Within r²SCAN+rVV10 with HSE06 band edges, the SrO-terminated cubic perovskite-type strontium titanate (001)–silver(111) interface is found to have an electron barrier height of 1.46 eV.
Within r²SCAN+rVV10 shifted to the HSE06 gap, NaTlPb₂Cl₆ in No. 146 is found to have a long-wavelength limit of the optical refractive index n_∞ of 1.96, an ion-clamped dielectric constant of 3.82, a real part of the complex refractive index at 589 nm of 2.02, a birefringence Δn at long wavelengths of 0.029, a 589 nm birefringence of 0.031 and an Abbe number of 19.
Within r²SCAN+rVV10, NaLi₅At₆ in No. 12 is found to have a mean Bader effective charge Q_B of Na of 0.85 e, a mean Bader effective charge Q_B of Li of 0.91 e and a mean Bader effective charge Q_B of At of -0.90 e.
HoSbTe₃ in No. 160 was studied in r²SCAN+D4, where its exfoliation energy normalised by in-plane area equals 19.6 meV/Å^2.
KHg₂O₂I in No. 180 (temperature: 300 K) was studied in r²SCAN+rVV10, where its lattice thermal conductivity κ_L equals 1.1 W/mK, its isotopically pure lattice thermal conductivity equals 1.1 W/mK, its phonon thermal conductivity κ_ph in grains of size 100 nm equals 1.1 W/mK, its phononic thermal diffusivity equals 0.75 mm²/s, its volumetric specific heat at constant volume equals 1.51 MJ/(m³ K) and its heat-capacity-weighted anharmonic phonon linewidth as a percentage of frequency equals 5.0.
SrNiSn in No. 129 was studied in DFT-r2SCAN, where its 450 nm reflectance equals 41 %, its 550 nm reflectance equals 44 %, its 633 nm reflectance equals 48 % and its 650 nm reflectance equals 48 %.
WSb₃(PO₄)₆ in No. 146 was studied in r²SCAN+U, where its stiffness matrix element C11 equals 80.9 GPa, its stiffness matrix element C12 equals 29.4 GPa, its stiffness matrix element C13 equals 54.9 GPa, its stiffness matrix element C33 equals 98.8 GPa, its stiffness matrix element C44 equals 42.5 GPa and its stiffness matrix element C14 equals -6.3 GPa.
Within GFN1-xTB (tight binding), corundum-type gallium oxide is found to have an atomic volume of 10.4 Å³ per atom. When Ga2O3 (C2/m) is measured, the volume is 10.44 Å³/atom (273 K, diffraction).